* cubic Ag<sub>3</sub>GeTe<sub>4</sub> (Pm-3m): r2SCAN+rVV10 density 7.67 g/cm³, energy above competing phases 36 meV/atom, cohesive energy 2.98 eV/atom, states at Fermi level 0.47 per eV per atom
* triclinic C<sub>26</sub>H<sub>40</sub>FeN<sub>2</sub>O<sub>2</sub> (P-1): r2SCAN+rVV10 nearest neighbours (H–C) 1.08 Å, nearest neighbours (C–O) 1.24 Å, nearest neighbours (N–C) 1.36 Å, nearest neighbours (C–C) 1.42 Å, nearest neighbours (Fe–C) 2.03 Å
* La2InGa3Al4 (Amm2): SevenNet-l3i5 (machine-learned potential) volume 22 Å³/atom
* orthorhombic SnPb<sub>2</sub>O<sub>6</sub> (Pnnm): HSE06 magnetic moment 0.0 μB/atom
* Cr2AlC MAX phase (P63/mmc): rev-vdW-DF2 isotropic shear modulus 135 GPa, isotropic Young's modulus 324 GPa, isotropic Poisson's ratio 0.202, elastic constant C11 355 GPa, elastic constant C12 71.4 GPa, elastic constant C13 105 GPa [experimental value: shear modulus = 116 GPa (211 MAX phase), Young's modulus = 285 GPa (ceramic), Poisson's ratio = 0.2]
* cubic Laves phase Al<sub>2</sub>U, [001] axis strained uniaxially by +2%: r2SCAN density of states within about 0.2 eV of the Fermi level 1.417 states/eV per atom, spin polarisation near the Fermi level 61.33 %, largest spin moment on one atom 2.550 μB
* hexagonal NiZrP (P-6m2): r2SCAN bulk modulus 184 GPa
* tetragonal Pt<sub>2</sub>HfB<sub>2</sub> (I4/mmm): HSE06 formation energy -0.7 eV/atom
* hexagonal EuRaSi<sub>4</sub>N<sub>7</sub> (P6<sub>3</sub>mc): r2SCAN field gradient Vzz (Ra) -0.92 ×10²¹ V/m², field gradient's asymmetry (Ra) 0.72
* Cs5AgCl4 (I4/mmm): PBEsol lowest optical phonon at the zone centre (negative if imaginary) 15.57 cm⁻¹, mean electronic relative permittivity 3.153, long-wavelength refractive index (mean over directions) 1.776
* LaAsSe3 (Pnma): r2SCAN distance to the next valence band 0.36 eV
* cubic SnAg<sub>2</sub>Mg (Fm-3m): r2SCAN formation energy 0.0 eV/atom
* trigonal CeLi<sub>2</sub>P<sub>2</sub> (P-3m1): r2SCAN highest phonon frequency 411 cm-1, highest longitudinal phonon frequency at gamma 410 cm-1, mean phonon frequency 244 cm-1, Debye temperature of the mean phonon frequency 468 K, widest phonon gap 13 cm-1, zero point energy 45.4 meV/atom
* monoclinic Sc<sub>2</sub>Se<sub>3</sub> (C2/m), valence-band holes: HSE06+SOC Seebeck coefficient at 300 K (doping 1e+18 per cm³) 439 μV/K, Seebeck coefficient at 300 K (doping 1e+19 per cm³) 247 μV/K, Seebeck coefficient at 300 K (doping 1e+20 per cm³) 90 μV/K, Seebeck coefficient at 300 K (doping 1e+21 per cm³) 25 μV/K
* B-Ta<sub>2</sub>O<sub>5</sub>, Ga dopant on a Ta site (Ga<sub>Ta</sub>), 8.33% Ga-doped: TM calculated gap between filled and empty levels 0.513 eV
* hexagonal AlB<sub>2</sub> (P6/mmm): r2SCAN interband ε2 (3 eV) 2.2, interband ε2 (5 eV) 10
* trigonal Al<sub>3</sub>GaP<sub>4</sub> (P3m1), in the unit cell of GaAl<sub>3</sub>As<sub>4</sub>: r2SCAN+D3(BJ) calculated smallest direct gap 1.871 eV
* Sr2Au3Sn5 (Ibam): r2SCAN resistivity times mean free path along worst axis 36.3 ×10⁻¹⁶ Ω m²
* orthorhombic GaZr (Cmcm): r2SCAN mean Bader basin volume (Zr) 16.5 Å³, mean Bader basin volume (Ga) 22.0 Å³
* BaAs2O6 (P-31m), at 600 K: r2SCAN lattice thermal conductivity within one 100 nm grain (a) 5.8 W/(m K), lattice thermal conductivity within one 100 nm grain (b) 5.8 W/(m K), lattice thermal conductivity within one 100 nm grain (c) 2.0 W/(m K)
* monoclinic HfS<sub>3</sub> (P2<sub>1</sub>/m), As dopant on a S site (As<sub>S</sub>), site multiplicity 2, Wyckoff letter e, coordinates 0.03 0.25 0.83: DD-RSH-CAM transition level above valence band (0/-1) 1.45 eV, transition level below conduction band (0/-1) 0.80 eV
* Ca6SiO8 (Fm-3m): a hybrid's calculation of manganese's light (HSE06 ΔSCF on r2SCAN+U's structure, scaled to measurement) energy of Mn²⁺'s emission 1.896 eV
* tetragonal AgPd<sub>5</sub>As (P4/mmm): r2SCAN formation energy -0.2 eV/atom
* AgCoTe4 (C2/m): r2SCAN+rVV10 (remark: metallic, and in good metals electrons carry most of the heat) bulk over shear modulus 1.79, longitudinal sound speed 3.36 km/s, transverse sound speed 1.90 km/s, mean sound speed 2.12 km/s, Debye temperature 216 K, minimum lattice thermal conductivity 0.47 W/(m K)